Within DFT (r2SCAN), orthorhombic CoGe2 [No. 64] (biaxially strained by -1.5% in the (100) plane) is found to have a cell volume per atom of 13.9 Å3/atom.
Within DFT (r2SCAN), cubic V6RhIr [No. 200] is found to have a cell volume per atom of 13.4 Å3/atom.
Within DFT (r2SCAN), tetragonal In2TeO6 [No. 136] is found to have a cell volume per atom of 12.4 Å3/atom.
tetragonal Nb2Ni9Zn [No. 123] was studied in DFT (r2SCAN), where its cell volume per atom equals 11.7 Å3/atom.
β-ZrNBr was studied in r2SCAN+rVV10, where its cell volume per atom equals 18.7 Å3/atom. In the lab, ZrNBr (Pmmn) shows a volume of 21.37 Å³/atom (diffraction).
Within DFT (r2SCAN), Mg2Si [Pnma] is found to have a cell volume per atom of 19.6 Å3/atom. Measurements on Mg2Si (Fm-3m) find a volume of 21.22 Å³/atom (diffraction).
monoclinic HgPtO2 [No. 12] was studied in r2SCAN+rVV10, where its cell volume per atom equals 14.6 Å3/atom.
orthorhombic TiRuNi3Al3 [No. 38] was studied in SevenNet-l3i5 (machine-learned potential), where its cell volume per atom equals 12.9 Å3/atom.